Simulation summary

| formula | space group | system | theory | remark | result | experimental value |
|---|---|---|---|---|---|---|
| Ba2ZnSb2 | Ibam, no. 72 | holes in the valence band | r2SCAN with spin–orbit coupling | The undoped crystal's own electrons and holes change the coefficient by 10 μV/K or more up to 10¹⁹ per cm³ at 600 K and up to 10¹⁹ at 900 K, and the second set's often at heavier doping and lower temperature too. Those values hang on the gap, and on giving electrons and holes the same relaxation time. r2SCAN usually makes a gap too narrow. HSE06 gives these bands a gap of 0.58 eV | maximum power factor divided by relaxation time at 300 K 6.0 ×10¹⁰ W/(m K² s); maximum power factor divided by relaxation time at 600 K 19 ×10¹⁰ W/(m K² s); maximum power factor divided by relaxation time at 900 K 34 ×10¹⁰ W/(m K² s) | - |
| NaSr3UO6 | R-3c, no. 167 | - | r2SCAN+U | - | shortest U–O distance 2.15 Å; shortest Sr–O distance 2.47 Å; shortest Na–O distance 2.48 Å | - |
| Cr3Mg4Al4 | Cm, no. 8 | - | DFT-r2SCAN | - | V/N 17 Å^3/atom | - |
| ZrO2 | P-43m, no. 215 | - | a learned potential, harmonic, on a structure that the potential relaxed and DFT didn't | - | MLIP-predicted lowest ω_opt(Γ) (< 0 if imaginary) -93 cm^-1; ω_max(Γ) (MLIP, no LO-TO splitting) 730 cm^-1; phonon ω_min over cell-doubling q (ML potential, < 0 if imaginary) 91 cm^-1; largest imaginary phonon frequency from a machine-learning potential (given as negative, 0 if none) -93 cm^-1; maximum phonon frequency (machine-learning potential) 849 cm^-1 | ZrO2 (monoclinic, P21/c): highest zone-centre phonon = 753 cm⁻¹ (powder, Raman spectroscopy) |
| Ag3ZnIn2 | C2/c, no. 15 | - | DFT-r2SCAN | - | optical absorption per unit volume of a small spherical particle in water between 400 and 700 nm 9.0 μm²/μm³; optical absorption per unit volume of a small spherical particle in water between 700 and 1350 nm 2.8 μm²/μm³ | - |
| Bi3GaO6 | Cmc21 | (110) surface, ending in O over Bi, O and Ga | DFT-r2SCAN | - | mean in-plane tensile surface stress 0.7 N/m | - |
| Y4AgAl | P4/mmm, no. 123 | - | DFT-r2SCAN | - | number of electrons per f.u. not assigned to any atom 0.40 | - |
| Ti3AlC | Pm-3m | +2.25% uniaxial strain along [110], other dimensions held | WC | - | calculated energy gap 0.0 eV | - |
| Sc4PAs3 | Cmmm, no. 65 | +3% axial strain along [010] at fixed cross-section | DFT-PBEsol | - | lowest zone-center optical phonon frequency (negative if imaginary) 110.3 cm^-1 | - |
| BaCuSn2 | Cmcm, no. 63 | - | DFT-r2SCAN | - | superconducting transition temperature for μ* = 0.10 0.92 K; superconducting transition temperature for μ* = 0.16 0.23 K | - |
| MnAlTeO6 | C2/c, no. 15 | - | r2SCAN+U | - | electron effective mass at 19° from [101] 0.62 m0; electron effective mass at 13° from [10−1] 2.6 m0; effective mass of electrons along the crystallographic b axis 3.4 m0 | - |
| TiNb3Cr8 | P3m1 | - | DFT-r2SCAN | - | saturation magnetisation μ_0M_s 0.010 T; Fermi-level spin polarization 4 % | - |
| Ti5Te6 | R-3, no. 148 | - | r2SCAN+rVV10 | - | V/N 24 Å^3/atom | - |
| MnP-type RhAs | - | - | PBEsol+DMFT | - | calculated energy gap 0.0 eV | band gap = 0 eV (B31, a metal, no gap) |
| SrGa2Si2O8 | C2/c | at 300 K | DFT-r2SCAN | - | lattice thermal conductivity (kL) 1.1 W m⁻¹ K⁻¹; isotope-pure lattice thermal conductivity (LTC) 1.1 W m⁻¹ K⁻¹; lattice thermal conductivity including grain-boundary scattering (100 nm grains) 1.0 W m⁻¹ K⁻¹; thermal diffusivity α (lattice only) 0.54 mm²/s; volumetric heat capacity at constant volume 2.02 MJ/(m³ K); heat-capacity-weighted anharmonic linewidth-to-frequency ratio in percent 4.5 | - |
| Ti3NbIn2C2 | P3m1, no. 156 | - | DFT-r2SCAN | - | net spin moment 0.0 μB per atom | - |